Computed values

tetragonal Zn$_4$Au$_4$Ag$_5$ (space group I4/m)
functional: DFT-r2SCAN
nearest neighbours (Au–Zn): 2.70 Å
nearest neighbours (Ag–Zn): 2.76 Å

cubic ordered YSb$_{0.75}$As$_{0.25}$ (space group Pm-3m)
functional: DFT-PBEsol
energy of formation: -1.27 eV/atom

tetragonal GaInCu$_2$S$_4$ (space group I-4)
functional: DFT-r2SCAN
mean electron mass: 0.15 m_e

cubic TaN(100) with a LaSn$_3$(100) overlayer
functional: r2SCAN+rVV10
work of separation: 1.50 J/m²
shortest distance across: 2.57 Å
contact potential: 0.10 eV

half-Heusler MgAuSn (space group F-43m)
functional: DFT-r2SCAN
width of the clear window above the lowest plasmon: 0.00 eV
width of the hyperbolic range of photon energy: 0.00 eV
chroma C*: 42
lightness L*: 59
redness a*: 39
yellowness b*: -14

tetragonal ordered Sn$_{0.75}$Ge$_{0.25}$Te (space group P4/mmm), (1 1 0) facet, Sn$_3$GeTe$_4$-terminated, with Sn$_3$GeTe$_4$ beneath
functional: r2SCAN+rVV10
surface energy: 0.32 J/m2

orthorhombic dirubidium peroxide (Rb$_2$O$_2$) (space group Immm)
functional: DFT-HSE06
theoretical band gap: 3.39 eV

rhombohedral AuPt$_2$B (space group R-3m)
functional: DFT-r2SCAN
electrons per atom (filled shells, Pt 5d): 8.9
band centre from the Fermi level (filled shells, Pt 5d): -3.60 eV
electrons per atom (filled shells, Au 5d): 9.7
band centre from the Fermi level (filled shells, Au 5d): -3.73 eV
electrons per atom (filled shells, B 2p): 2.5
band centre from the Fermi level (filled shells, B 2p): -5.39 eV

FeNi7 (space group Fm-3m)
functional: MACE-MPA-0 (machine-learned potential)
lowest optical phonon at the zone centre (negative if imaginary): 133.8 cm⁻¹

LiAl3 (space group Cmmm), on the lattice of ZnAl3
functional: DFT-r2SCAN
density of states within about 0.2 eV of the Fermi level: 0.367 states/eV per atom
mean Fermi velocity: 11.23 10⁵ m/s
Drude plasma energy (mean over directions): 9.798 eV
resistivity times mean free path, ρλ (mean over directions): 6.695 10⁻¹⁶ Ω m²

monoclinic C$_{15}$H$_{13}$F (space group Cc)
functional: r2SCAN+rVV10 shifted to the HSE06 gap
refractive index at 589 nm (nearly perpendicular to the ab plane): 1.73
refractive index at 589 nm (along b): 1.91
refractive index at 589 nm (at 3° from a): 1.93

tetragonal AgNiTi (space group I4mm)
functional: DFT-r2SCAN
resistivity times mean free path along worst axis: 29.3 ×10⁻¹⁶ Ω m²

tetragonal BiCeO$_2$Cl$_2$ (space group P4mm)
functional: r2SCAN+U
theoretical band gap: 0.79 eV

CrPrTeO₆ (space group P3̄1c, No. 163)
functional: r2SCAN+U
shear modulus: 67.4 GPa
Young's modulus: 176 GPa
Poisson ratio: 0.31
density: 5.81 g/cm³
hydrostatic bulk modulus: 148 GPa
universal anisotropy index: 0.79

orthorhombic Al$_3$PtNb$_2$ (space group Cmmm)
functional: DFT-PBEsol
lowest optical phonon at the zone centre (negative if imaginary): 68.52 cm⁻¹

hexagonal lithium cadmium borate
functional: DFT-r2SCAN
field gradient Vzz (Li): -0.033 ×10²¹ V/m²
field gradient's asymmetry (Li): 0.65
quadrupole coupling size (Li): 0.032 MHz
highest NQR line (Li): 0.017 MHz
field gradient Vzz (Cd): -3.34 ×10²¹ V/m²
field gradient's asymmetry (Cd): 0.55

tetragonal Sn$_9$Y$_2$Ca (space group P4/mmm)
functional: DFT-r2SCAN
interband ε2 (0.5 eV): 83
interband ε2 (0.75 eV): 70
interband ε2 (1 eV): 71
interband ε2 (1.25 eV): 48
interband ε2 (1.5 eV): 38
interband ε2 (2 eV): 23

monoclinic NiMnP$_6$ (space group C2/m)
functional: DFT-r2SCAN
resistivity times mean free path along worst axis: 65.9 ×10⁻¹⁶ Ω m²
spin polarisation of current: -68 %

cubic ZnIrRhSc (space group F-43m)
functional: DFT-r2SCAN
states at the Fermi level: 0.45 per eV per atom

triclinic Y$_2$Te$_4$SO$_{14}$ (space group P-1)
functional: DFT-HSE06
theoretical band gap: 4.92 eV

orthorhombic magnesium gallium oxide (MgGa$_2$O$_4$) (space group Cmcm)
functional: MACE-MPA-0 (machine-learned potential)
shear modulus (Hill average): 78.68 GPa
Young's modulus (Hill average): 205.1 GPa
Poisson's ratio (Hill average): 0.303
longitudinal speed of sound in a polycrystal: 7.078 km/s
transverse speed of sound in a polycrystal: 3.759 km/s
elastic Debye temperature: 586.4 K

Na4Li5(BO3)3 (space group C2/c)
functional: DFT-r2SCAN
highest polar longitudinal frequency: 1367 cm-1

tetragonal Mg$_2$SeS (space group I-42d)
functional: DFT-r2SCAN
electronic permittivity: 4.02
ionic permittivity: 2.49
refractive index: 2.00
birefringence: 0.001
reflectance below the gap: 0.112
electronic polarisability: 11.7 Å³ per formula unit

ScAl4N5 (space group Immm), -1.2% biaxial strain in the (001) plane
functional: DFT-HSE06
theoretical smallest direct gap: 3.211 eV
median energy of the optical transitions: 10.16 eV
measured: Al0.8Sc0.2N (alloy, P63mc): band gap = 5.0 eV (film, absorption edge from spectroscopic ellipsometry)